Computed values

Task: estimate the mBJ result for Zr2PtS6 (space group P-31m, trigonal) (+2% (0001) biaxial strain).
Answer: theoretical band gap 1.76 eV

Task: estimate the r2SCAN+U result for Ca3Mn2O7 (space group I4/mmm, tetragonal) (remark: has imaginary modes).
Answer: most imaginary phonon frequency -163 cm-1, highest phonon frequency 875 cm-1 and highest longitudinal phonon frequency at gamma 813 cm-1

Task: estimate the r2SCAN with HSE06 band edges result for P_Si in La3AgSiSe7 (space group P6_3, hexagonal) (Δμ at the growth limit of lowest defect ΔHf).
Answer: formation energy with Fermi level at valence band top (charge +1) -0.91 eV

Task: estimate the r2SCAN+rVV10 result for amorphous Al62Si29Hf9 oxide (remark: a learned potential made the glass).
Answer: density 3.521 g/cm³, Young's modulus 118.843 GPa, mean coordination of the cations 4.507, mean bond length 1.801 Å and formation energy -3.158 eV/atom

Q: What does DFT-HSE06 give for Ni2AuCd (space group P4/mmm, tetragonal) (uniaxial strain ε = -0.5% along [100])?
A: The lowest optical phonon at the zone centre (negative if imaginary) is 79.38 cm⁻¹.

Task: estimate the r2SCAN+U+rVV10 result for Mn3PtO8 (space group R-3m, rhombohedral).
Answer: mean electron effective mass 1.50 electron masses

Task: estimate the r2SCAN+rVV10 result for 2H-VTe2.
Answer: mean Bader basin volume (V) 11.7 Å³ and mean Bader basin volume (Te) 32.6 Å³

Q: What does r2SCAN+rVV10 with HSE06 band edges give for a scandium trialuminide (100) [Pm-3m] contact to zinc fluoride (110) [P4_2/mnm] (remark: this method failed a lab check: a barrier's change between two metals on one substrate)?
A: The electron barrier is 1.18 eV and the hole barrier is 4.97 eV.

Task: estimate the r2SCAN with HSE06's shift result for amorphous As10Te78Se12 (at.%) (remark: a learned potential made the glass).
Answer: refractive index at 1550 nm 4.607

As measured, Cs2Sb4O11 (C2/m) has a volume of 15.99 Å³/atom (diffraction).
Task: estimate the DFT-r2SCAN result for Cs2Sb4O11 (space group C2/m, monoclinic).
Answer: volume 16.2 Å³ per atom

Q: What does HSE06+BSE give for TlNbO4 (space group Pnc2, orthorhombic) (constrained to the InNbO4 lattice)?
A: The binding energy of the lowest direct exciton is 0.437 eV and the refractive index at 589 nm with excitons is 2.484.

Q: What does DFT-PBEsol give for ZrSiS4 (space group I4_1/amd, tetragonal) (under 4 GPa pressure)?
A: The volume is 19.9 Å³ per atom.

Q: What does DFT-HSE06 give for ScAgSe2 (space group P3m1, trigonal)?
A: The elastic constant C33 is 102.9 GPa, the elastic constant C44 is 11.84 GPa, the Poisson's ratio (Hill average) is 0.357, the longitudinal speed of sound in a polycrystal is 3.999 km/s, the transverse speed of sound in a polycrystal is 1.886 km/s and the elastic Debye temperature is 219.1 K.

Q: What does r2SCAN+U give for Rb2KV2F7 (space group I4/mmm)?
A: The electrons per atom (filled shells, Rb 4p) is 6.0, the band centre from the valence band top (filled shells, Rb 4p) is -11.74 eV, the electrons per atom (filled shells, K 3p) is 6.0, the band centre from the valence band top (filled shells, K 3p) is -14.36 eV, the electrons per atom (filled shells, V 3d) is 3.4 and the band centre from the valence band top (filled shells, V 3d) is -0.81 eV.

Q: What does DFT-PBEsol give for neutral Ni_i in CsNiC2N2Cl (space group I4/mmm, tetragonal) (supercell size: 28 atoms, reference: pure elements)?
A: The formation energy is 1.64 eV.

In the lab, MgIn2S4 (Fd-3m) shows a density of 4.132 g/cm³ (spinel, X-ray density).
Task: estimate the r2SCAN+rVV10 result for MgIn2S4 (space group Fd-3m, cubic).
Answer: density 4.08 g/cm³, energy above competing phases -10 meV/atom and cohesive energy 3.82 eV/atom

Measurements on FeNi4 (Fm-3m) find a work function of 5 eV.
Task: estimate the DFT-r2SCAN result for the (121) surface of FeNi4 (space group I4/m, tetragonal).
Answer: work function 4.97 eV

Q: What does r2SCAN+rVV10 give for potassium antimonide (10-10) [P6_3/mmc] covered by niobium disilicide (0001) [P6_222]?
A: The shortest distance across is 2.75 Å and the interface dipole is 2.31 eV.

Task: estimate the DFT-r2SCAN result for LaCu3O4 (space group Pm-3n, cubic).
Answer: rms displacement along one axis at 0 K (La) 0.032 Å, rms displacement along one axis at 0 K (Cu) 0.042 Å and rms displacement along one axis at 0 K (O) 0.059 Å

Task: estimate the DFT-r2SCAN result for Y2RuRhGa (space group Imm2, orthorhombic).
Answer: formation energy -0.72 eV per atom

Q: What does DFT-r2SCAN give for Hf3NbRu4 (space group Pmmm, orthorhombic)?
A: The interband ε2 (0.5 eV) is 54, the interband ε2 (0.75 eV) is 45, the interband ε2 (1 eV) is 33, the interband ε2 (1.25 eV) is 25, the interband ε2 (1.5 eV) is 21 and the interband ε2 (2 eV) is 25.

Task: estimate the DFT (LDA) result for antiperovskite Sr3SnO.
Answer: formation energy -1.71 eV per atom

Q: What does DFT-HSE06 give for K2AuBr2Cl2 (space group Cmmm) (-1% biaxial strain in the (001) plane)?
A: The theoretical band gap is 0.00 eV.

Task: estimate the DFT-r2SCAN result for MgRh3 (space group Pm-3m, cubic).
Answer: formation energy -0.20 eV per atom